Computed values

cubic In3Lu (Pm-3m) / DFT (PBEsol) / electrical resistivity at 300 K 12 μΩ·cm [measured: resistivity = 13.6 μΩ cm (AuCu3 type, single crystal, 300 K, four-probe dc)]
CaB2Se4 (Cccm) / HSE06 under pressure (with r2SCAN+rVV10's cells and pressures) / HSE06 volume deformation potential of the minimum direct band gap 2.57 eV
tetragonal TiMnK2Se4 (I-4) / r2SCAN meta-GGA / V/N 31 Å³ per atom
hexagonal diamond Si (P63/mmc), +1% uniaxial strain along [11-20] / DFT (PBE) / V/N 21 Å³ per atom [measured: unstrained Si (Fd-3m): volume = 20.02 Å³/atom (298 K, diffraction)]